Simulation summary

Sc5MgIn2 (Amm2) by DFT (r2SCAN) -> elastic constant (C11) 117 GPa, elastic constant (C12) 44.3 GPa, elastic constant (C13) 30.6 GPa, elastic constant (C22) 96.5 GPa, elastic constant (C23) 51.7 GPa, elastic constant (C33) 114 GPa
Na4YSc3Se8 (R-3m) by DFT (r2SCAN) -> electrons per atom (filled shells, Y 4d) 1.8, electrons per atom (filled shells, Sc 3d) 1.6, electrons per atom (filled shells, Se 4p) 4.9, band centre from the valence band top (filled shells, Se 4p) -1.96 eV
Cu6Zn3As4S12 (R3), point defect Li_{Zn} by r2SCAN with HSE06 band edges -> transition level above valence band (0/-1) 0.07 eV, transition level below conduction band (0/-1) 1.57 eV
Nb3V (Cmcm) by DFT (r2SCAN) -> bulk modulus 151 GPa
L10 PtHg by PBE+D3 -> lattice constant a 2.988 Å, lattice constant c 3.896 Å [experimental value: a = 2.971, c = 3.825 Å (diffraction)]
Hf2Co3Ru (R-3m) by DFT (r2SCAN) -> magnetic moment 0.69 μB/atom
MoNb on silica by r2SCAN with HSE06 band edges (remark: a learned potential made the glass; doubtful) -> hole barrier 5.30 eV
NH4AgBr3 (P-4m2) by DFT (r2SCAN) -> width of hyperbolic range 0.00 eV, mean interband ε2 from 800 to 2500 nm 5.0
CaYZn4 (Immm) by r2SCAN, from the Fermi surface -> mean plasma frequency 4.67 eV
BaYbMgAs2 (Cmc21) by r2SCAN+rVV10 -> permittivity at 633 nm (ε1) 9.9, permittivity at 633 nm (ε2) 2.5
Ag3TiTe4 (P-43m) by r2SCAN+rVV10 -> nearest neighbours (Ti–Te) 2.69 Å, nearest neighbours (Ag–Te) 2.73 Å
B1 yttrium(III) nitride, point defect Mg_{Y}, at the defect's most favorable μ limit by r2SCAN with HSE06 band edges -> formation energy with Fermi level at valence band top (charge 0) 2.13 eV, formation energy with Fermi level at valence band top (charge -1) 2.13 eV
Rb3AuGe4 (Pmmn), at 300 K by DFT (r2SCAN) -> frequency below which heat is carried in 100 nm grains (50%) 25 cm-1, frequency below which heat is carried in 100 nm grains (90%) 59 cm-1
C34H26 (P-1), at 0.5 gigapascals by HSE06+D3(BJ) -> computed band gap 2.26 eV
Ca3Pt2Ge4 (C2/m) by DFT (r2SCAN) -> mean Bader charge (Ca) 1.41 e, mean Bader charge (Pt) -1.33 e, mean Bader charge (Ge) -0.39 e
SrZn2GaSi (Imm2) by DFT (r2SCAN) -> elastic constant (C44) 51.5 GPa, elastic constant (C55) 59.0 GPa, elastic constant (C66) 44.6 GPa